First-principles data

According to r²SCAN, Ga_In–V_In in bixbyite indium oxide (Ia-3) (remark: Ga_In–v_In(+2) can rearrange into a lower defect; the host may rearrange around Ga_In–v_In(+2); the host may rearrange around Ga_In–v_In(+1)) has a (2+/+) double donor level above the valence band of -0.46 eV.
At the r²SCAN level, In3AgBa (I4mm) shows a resistivity × MFP, worst axis of 22.6 ×10⁻¹⁶ Ω m².
According to GGA-PBEsol, Sc6Ir3NiPd2 (Cmmm) has a density of states within about 0.4 eV of the Fermi energy of 0.559 states/eV per atom, a GH of 57.23 GPa, a Hill-averaged Young's modulus of 152.2 GPa, a highest phonon frequency at q = 0 for the cell used in the calculation of 317.5 cm-1, an alloy formation enthalpy from the P4/mmm parent compounds Sc2IrPd and Sc2IrNi of 6.284 meV per atom and a Poisson's ratio (Voigt–Reuss–Hill average) of 0.329.
At the r²SCAN level, MoWO4 (Cmmm) shows a maximum first-shell bond length around oxygen of 2.051 Å.
According to r2SCAN+rVV10, a-Si19.8B14.4Al1.8O64 (remark: a learned potential made the glass) has a volumetric mass density of 2.106 g/cc, a Young's modulus E of 49.068 GPa, an average number of nearest neighbors per cation of 3.596, an avg. bond length of 1.541 Å and a formation energy of -2.795 eV/atom.
According to r²SCAN, ZrAu2PtO5 (Pmn21) has a largest atomic magnetic moment of 0.13 μ_B, a Js of 0.01 T, an absolute DOS spin polarization at EF of 47 % and an energy gain of the FM state over the most stable alternative spin configuration of 22 meV per magnetic atom.
At the r²SCAN level, Fe8Ir (I4/mmm) shows an interband imaginary permittivity ε″ at 0.5 eV of 58, an interband imaginary permittivity ε″ at 0.75 eV of 39, an interband imaginary permittivity ε″ at 1 eV of 33, an interband imaginary permittivity ε″ at 1.25 eV of 27, an interband imaginary permittivity ε″ at 1.5 eV of 24 and an interband imaginary permittivity ε″ at 2 eV of 19.
According to r2SCAN+rVV10, C8H7IO4 (Fdd2) has a hull distance of 310 meV per atom, a cohesion energy of 4.85 eV/atom, a ρ_calc of 2.17 g/cc and a DFT+SOC formation energy of -0.301 eV/atom.
According to r²SCAN, GdFe2GeP (I4mm) has an electronic density of states at the Fermi level N(EF) of 0.36 per eV per atom.
According to r²SCAN, La2InN (Cmcm) has a reflectivity for light of wavelength 450 nm of 43 %, a reflectivity for light of wavelength 550 nm of 54 %, a reflectivity for light of wavelength 633 nm of 54 % and a reflectivity for light of wavelength 650 nm of 54 %.
According to r²SCAN, Pt2Ni2GeSi (P4mm) has a modulus of rigidity of 63.7 GPa, an elastic modulus of 174 GPa, a Poisson ratio of 0.37, a ρ_calc of 12.8 g/cc, a bulk modulus −V(∂P/∂V) of 214 GPa and a universal anisotropy of 0.33.
According to r²SCAN, Sr2Cu4GeP3 (P-4m2) has an elastic modulus of 114 GPa, a Poisson ratio of 0.29, a ρ_calc of 5.78 g/cc and a bulk modulus −V(∂P/∂V) of 90.8 GPa.
According to r2SCAN with HSE06 band edges, Sn_In in In2Cu2SeS3 (C2) (in the growth that favours it most) has a formation energy for EF in the middle of the band gap of 0.31 eV.
According to r²SCAN, the Fe 2p core level of Fe2RbTe3 (Cmcm) (reference: LaFePO, in space group 129) has a core-level shift excluding final-state screening of 0.69 eV.
According to r2SCAN+U+rVV10, CoZrBr6 (C2/c) (at 300 K) has a median vg of heat-carrying phonons along the κ_max direction of 1.3 km s⁻¹ and a median lifetime of heat-carrying phonons along the direction of highest thermal conductivity of 8.5 ps.
At the r2SCAN shifted to the HSE06 gap level, langasite-type BTGS shows an optical absorption edge at 1 μm⁻¹ (direct transitions only) of 5.76 eV, a calculated absorption edge offset above Eg of 0.13 eV, an optical absorption edge at 10 μm⁻¹ (direct transitions only) of 6.30 eV, a 589 nm absorption coefficient due to k-conserving transitions of 0.00 per μm and an ideal solar cell efficiency for a 0.5 μm thick absorber with direct absorption only of 0.0 %.
According to GGA-PBEsol, Ni3Fe (Fmmm) has a density of states within about 0.4 eV of the Fermi energy of 0.858 states/eV per atom, a spin polarization near EF of -54.42 % and a highest spin moment of any atom of 2.821 μ_B. Experiment gives Ni3Fe (Cu3Au type, Pm-3m) an ordered moment of 2.97 μB (for Fe, ordered, neutron diffraction).
At the HSE level, Ag7Te2Br3 (Cmc21) shows a calculated energy gap of 1.5 eV.
According to r²SCAN, NiMnLaSi2 (I-4m2) has a La 5d electron count per atom (filled states) of 2.4, a La 5d-band center vs. EF (occupied states) of -2.77 eV, a La 4f electron count per atom (filled states) of 0.2, a La 4f-band center vs. EF (occupied states) of -2.02 eV, a Mn 3d electron count per atom (filled states) of 5.6 and a Mn 3d-band center vs. EF (occupied states) of -3.07 eV.
According to r²SCAN, LiRhO2 (Fd-3m) has an electron effective mass for density of states calculations of 3.6 mₑ, a NC (300 K) of 1.7e+20 cm⁻³, an energy separation to the next conduction band of 0.00 eV, an effective mass (holes) of 7.6 mₑ, a hole density-of-states effective mass of 17 mₑ and a NV (300 K) of 1.8e+21 cm⁻³.
At the HSE level, Sn2Ir5 (P4/mmm) shows a bulk modulus K of 208 GPa.
At the r²SCAN level, Sc3MnRu2 (P4/mmm) shows a modulus of rigidity of 57.0 GPa, an elastic modulus of 146 GPa, a Poisson ratio of 0.28, a ρ_calc of 6.23 g/cc, a bulk modulus −V(∂P/∂V) of 109 GPa and a universal anisotropy of 0.15.
At the r2SCAN with HSE06 band edges level, V_Ti in Ti3O3N2 (Cmcm) (site 4c at 0 0.2 0.25, in equilibrium with the phases into which the crystal would decompose) (remark: further charges may be stable) shows an E_f(q = +2, EF = E_VBM) of 0.89 eV, an E_f(q = +1, EF = E_VBM) of 2.69 eV, an E_f(q = 0, EF = E_VBM) of 4.28 eV, an E_f(q = -1, EF = E_VBM) of 6.40 eV and an E_f(q = -4, EF = E_VBM) of 11.12 eV.
According to HSE, V4Mo (R-3m) (at 8 GPa) (remark: doubtful: the k-mesh, or the interpolation on it, may be too coarse) has a softest optical mode frequency at q = 0 (negative if unstable) of 208.6 cm-1.
At the r²SCAN level, BaGa2AlGe (Imm2) shows an interband imaginary permittivity ε″ at 3 eV of 18 and an interband imaginary permittivity ε″ at 5 eV of 6.1.
According to HSE06 + SOC, holes in cubic Hf3N4 (I-43d) has a 300 K Seebeck coefficient when doped to 1e+18 carriers per cubic centimeter of 506 μV K⁻¹, a 300 K Seebeck coefficient when doped to 1e+19 carriers per cubic centimeter of 310 μV K⁻¹, a 300 K Seebeck coefficient when doped to 1e+20 carriers per cubic centimeter of 133 μV K⁻¹ and a 300 K Seebeck coefficient when doped to 1e+21 carriers per cubic centimeter of 40 μV K⁻¹.
According to r2SCAN+rVV10 shifted to the HSE06 gap, Cs4PbCl6 (R-3c) has a n(0) of 1.72, an ε_inf of 2.95, a real refractive index (589 nm) of 1.75, an optical anisotropy Δn in the long-wavelength limit of 0.010, a birefringence at a wavelength of 589 nm of 0.011 and a Vd of 31.
According to r2SCAN+U, modified spinel cobalt orthosilicate has a Pugh's ductility index (B/G) of 2.29, a longitudinal speed of sound of 7.75 km s⁻¹, a shear-wave speed cs of 4.07 km s⁻¹, a vm of 4.55 km s⁻¹, a Debye temperature of 631 K and a minimum phonon thermal conductivity of 1.9 W m-1 K-1. In the lab, Co2SiO4 (Pnma) shows a longitudinal speed of sound of 7 km/s (300 K, isotropic average from elastic moduli) and a mean speed of sound of 4.039 km/s (measured elastic constants). In the lab, Co2SiO4 (olivine, Pnma) shows a transverse speed of sound of 3.63 km/s (298 K, Hill average from measured single-crystal elastic constants, resonance) and a Debye temperature of 551 K (298 K, from elastic constants, from Hill average of measured single-crystal elastic constants, resonance).
At the r2SCAN+rVV10 level, MoSn7Cd8Cu16Te24Se7F (Cm) shows a formation energy per atom of -0.3 eV/atom.
According to r2SCAN+rVV10, P-4m2 Ga2AsP(100) [zincblende (110)] on R-3m Bi2Te3(0001) has an interface separation energy of 0.30 J/m^2 and a shortest interfacial contact distance of 3.12 Å.
At the r²SCAN level, AlMo8 (C2/m) shows a density of states within about 0.2 eV of the Fermi energy of 0.531 states/eV per atom.
According to r²SCAN, Sn3PdSr (I4mm) has an atomic volume of 26 A^3/atom. In the lab, it shows a volume of 25.77 Å³/atom (diffraction).